DFT results

Within DFT (r2SCAN), Au5GaIn2 (space group P1) is found to have an unscreened intraband plasma energy of 6.16 eV, a minimum unscreened plasma energy over polarizations of 5.73 eV, an energy of the lowest plasmon mode of 10.63 eV, a plasmonic quality factor −ε_1/ε_2 at 633 nm of 1.0, a solar absorptivity of the opaque material of 23 % and a light transmittance τ_v of a 10 nm layer of 20 %.

Within DFT (r2SCAN), IrSbTa6 (space group Pm-3) is found to have an unscreened intraband plasma energy of 2.39 eV, an energy of the lowest plasmon mode of 21.85 eV, a solar absorptivity of the opaque material of 39 %, a light transmittance τ_v of a 10 nm layer of 13 % and an interband ε_2 averaged over 800–2500 nm of 42.

Within DFT (r2SCAN), S22Tm15 (space group C2/m) is found to have an unscreened intraband plasma energy of 1.27 eV, a minimum unscreened plasma energy over polarizations of 0.32 eV, an energy of the lowest plasmon mode of 0.76 eV, an interband transition threshold of 2.65 eV, a width of the transparent window on the high-energy side of the plasmon of 1.89 eV and a solar absorptivity of the opaque material of 80 %.

Within DFT (r2SCAN), MgPd6Si4 (space group P-6m2) is found to have an unscreened intraband plasma energy of 4.14 eV, a minimum unscreened plasma energy over polarizations of 3.99 eV, an energy of the lowest plasmon mode of 17.76 eV, a plasmonic quality factor −ε_1/ε_2 at 633 nm of 0.05, a solar absorptivity of the opaque material of 41 % and a light transmittance τ_v of a 10 nm layer of 28 %.

Within DFT (r2SCAN), B2In2Rh6Sn3 (space group P-62m) is found to have an unscreened intraband plasma energy of 3.62 eV, a minimum unscreened plasma energy over polarizations of 3.35 eV, an energy of the lowest plasmon mode of 14.66 eV, a plasmonic quality factor −ε_1/ε_2 at 633 nm of 0.05, a solar absorptivity of the opaque material of 45 % and a light transmittance τ_v of a 10 nm layer of 29 %.

Within r2SCAN+rVV10, 1T-Se2Ti (space group P-3m1) is found to have an unscreened intraband plasma energy of 1.64 eV, a minimum unscreened plasma energy over polarizations of 0.60 eV, an energy of the lowest plasmon mode of 7.00 eV, a plasmonic quality factor −ε_1/ε_2 at 633 nm of 0.24, a solar absorptivity of the opaque material of 58 % and a light transmittance τ_v of a 10 nm layer of 54 %. In experiments on Se2Ti (P-3m1), the plasma energy is 0.992 eV (single crystal, in the basal plane, 300 K, Drude-Lorentz fit to infrared reflectance).

Ti3Mo2In (space group P4/mmm) was studied in DFT (r2SCAN), where its unscreened intraband plasma energy equals 4.68 eV, its minimum unscreened plasma energy over polarizations equals 2.02 eV, its energy of the lowest plasmon mode equals 11.63 eV, its solar absorptivity of the opaque material equals 41 %, its light transmittance τ_v of a 10 nm layer equals 20 % and its width of the photon-energy range with hyperbolic dispersion equals 0.13 eV.

Within DFT (r2SCAN), AgMg8 (space group I4/mmm) is found to have an unscreened intraband plasma energy of 7.25 eV, a minimum unscreened plasma energy over polarizations of 6.95 eV, an energy of the lowest plasmon mode of 10.45 eV, a plasmonic quality factor −ε_1/ε_2 at 633 nm of 2.8, a solar absorptivity of the opaque material of 12 % and a light transmittance τ_v of a 10 nm layer of 23 %.

CaLa2Si4Zn4 (space group Immm) was studied in DFT (r2SCAN), where its unscreened intraband plasma energy equals 2.58 eV, its minimum unscreened plasma energy over polarizations equals 1.89 eV, its energy of the lowest plasmon mode equals 14.05 eV, its solar absorptivity of the opaque material equals 50 %, its light transmittance τ_v of a 10 nm layer equals 20 % and its width of the photon-energy range with hyperbolic dispersion equals 0.00 eV.

Within DFT (r2SCAN), ordered SrMg0.5Zn1.5 (space group Imm2) is found to have an unscreened intraband plasma energy of 4.75 eV, a minimum unscreened plasma energy over polarizations of 4.62 eV, an energy of the lowest plasmon mode of 10.19 eV, a plasmonic quality factor −ε_1/ε_2 at 633 nm of 1.3, a solar absorptivity of the opaque material of 26 % and a light transmittance τ_v of a 10 nm layer of 47 %.

Within DFT (r2SCAN), Ag6Au2Pd (space group C2/m) is found to have an unscreened intraband plasma energy of 7.63 eV, a minimum unscreened plasma energy over polarizations of 7.39 eV, a plasmonic quality factor −ε_1/ε_2 at 633 nm of 1.7, a solar absorptivity of the opaque material of 20 %, a light transmittance τ_v of a 10 nm layer of 44 % and a width of the photon-energy range with hyperbolic dispersion of 0.00 eV.

Within DFT (r2SCAN), SrPt2Zn (space group R-3m) is found to have an unscreened intraband plasma energy of 3.51 eV, a minimum unscreened plasma energy over polarizations of 3.18 eV, an energy of the lowest plasmon mode of 11.69 eV, a plasmonic quality factor −ε_1/ε_2 at 633 nm of 0.06, a solar absorptivity of the opaque material of 41 % and a light transmittance τ_v of a 10 nm layer of 27 %.

Within DFT (r2SCAN), ScPd2Au6 (space group C2/m) is found to have an unscreened intraband plasma energy of 5.26 eV, a minimum unscreened plasma energy over polarizations of 4.59 eV, a plasmonic quality factor −ε_1/ε_2 at 633 nm of 0.16, a solar absorptivity of the opaque material of 38 %, a light transmittance τ_v of a 10 nm layer of 25 % and a width of the photon-energy range with hyperbolic dispersion of 0.00 eV.

Au3Sr4Zn (space group Pmm2) was studied in DFT (r2SCAN), where its unscreened intraband plasma energy equals 3.69 eV, its minimum unscreened plasma energy over polarizations equals 2.92 eV, its plasmonic quality factor −ε_1/ε_2 at 633 nm equals 1.1, its solar absorptivity of the opaque material equals 37 %, its light transmittance τ_v of a 10 nm layer equals 55 % and its interband ε_2 averaged over 800–2500 nm equals 31.

LaC (space group C2/m) was studied in DFT (r2SCAN), where its unscreened intraband plasma energy equals 2.74 eV, its minimum unscreened plasma energy over polarizations equals 2.45 eV, its energy of the lowest plasmon mode equals 12.90 eV, its plasmonic quality factor −ε_1/ε_2 at 633 nm equals 0.05, its solar absorptivity of the opaque material equals 49 % and its light transmittance τ_v of a 10 nm layer equals 39 %.

Within DFT (r2SCAN), Co3MgP2 (space group C2/m) is found to have an unscreened intraband plasma energy of 2.33 eV, a minimum unscreened plasma energy over polarizations of 1.13 eV, an energy of the lowest plasmon mode of 20.98 eV, a solar absorptivity of the opaque material of 46 %, a light transmittance τ_v of a 10 nm layer of 26 % and a width of the photon-energy range with hyperbolic dispersion of 0.00 eV.

Ba3Zn2Si2 (space group C2/m) was studied in DFT (r2SCAN), where its unscreened intraband plasma energy equals 2.10 eV, its minimum unscreened plasma energy over polarizations equals 1.53 eV, its energy of the lowest plasmon mode equals 10.12 eV, its solar absorptivity of the opaque material equals 56 %, its light transmittance τ_v of a 10 nm layer equals 36 % and its width of the photon-energy range with hyperbolic dispersion equals 0.00 eV.

Within DFT (r2SCAN), TiZn (space group P4/mmm) is found to have an unscreened intraband plasma energy of 4.73 eV, a minimum unscreened plasma energy over polarizations of 3.76 eV, an energy of the lowest plasmon mode of 15.06 eV, a solar absorptivity of the opaque material of 44 %, a light transmittance τ_v of a 10 nm layer of 26 % and a width of the photon-energy range with hyperbolic dispersion of 0.00 eV.

Within DFT (r2SCAN), Ni2PtSi2 (space group P4/mbm) is found to have an unscreened intraband plasma energy of 2.75 eV, a minimum unscreened plasma energy over polarizations of 2.64 eV, an energy of the lowest plasmon mode of 21.34 eV, a solar absorptivity of the opaque material of 49 %, a light transmittance τ_v of a 10 nm layer of 24 % and a width of the photon-energy range with hyperbolic dispersion of 0.00 eV.

ScCoB (space group Pnma) was studied in DFT (r2SCAN), where its unscreened intraband plasma energy equals 3.45 eV, its minimum unscreened plasma energy over polarizations equals 1.15 eV, its energy of the lowest plasmon mode equals 8.58 eV, its solar absorptivity of the opaque material equals 45 %, its light transmittance τ_v of a 10 nm layer equals 24 % and its width of the photon-energy range with hyperbolic dispersion equals 0.11 eV.

Within r2SCAN+rVV10, SbSc2Te (space group R3m) is found to have an unscreened intraband plasma energy of 2.82 eV, a minimum unscreened plasma energy over polarizations of 1.78 eV, an energy of the lowest plasmon mode of 16.10 eV, an interband transition threshold of 0.55 eV, a solar absorptivity of the opaque material of 60 % and a light transmittance τ_v of a 10 nm layer of 32 %.

ordered V2Ge0.5Si0.5N (space group P-6m2) was studied in DFT (r2SCAN), where its unscreened intraband plasma energy equals 3.34 eV, its minimum unscreened plasma energy over polarizations equals 2.49 eV, its energy of the lowest plasmon mode equals 17.17 eV, its plasmonic quality factor −ε_1/ε_2 at 633 nm equals 0.36, its solar absorptivity of the opaque material equals 39 % and its light transmittance τ_v of a 10 nm layer equals 30 %.

Within DFT (r2SCAN), AuCuSc (space group I4mm) is found to have an unscreened intraband plasma energy of 4.59 eV, a minimum unscreened plasma energy over polarizations of 4.13 eV, an energy of the lowest plasmon mode of 11.85 eV, a solar absorptivity of the opaque material of 51 %, a light transmittance τ_v of a 10 nm layer of 23 % and a width of the photon-energy range with hyperbolic dispersion of 0.00 eV.

Zn13Ga3 (space group Amm2) was studied in DFT (r2SCAN), where its unscreened intraband plasma energy equals 6.57 eV, its minimum unscreened plasma energy over polarizations equals 6.40 eV, its energy of the lowest plasmon mode equals 12.21 eV, its solar absorptivity of the opaque material equals 32 %, its light transmittance τ_v of a 10 nm layer equals 18 % and its width of the photon-energy range with hyperbolic dispersion equals 0.00 eV.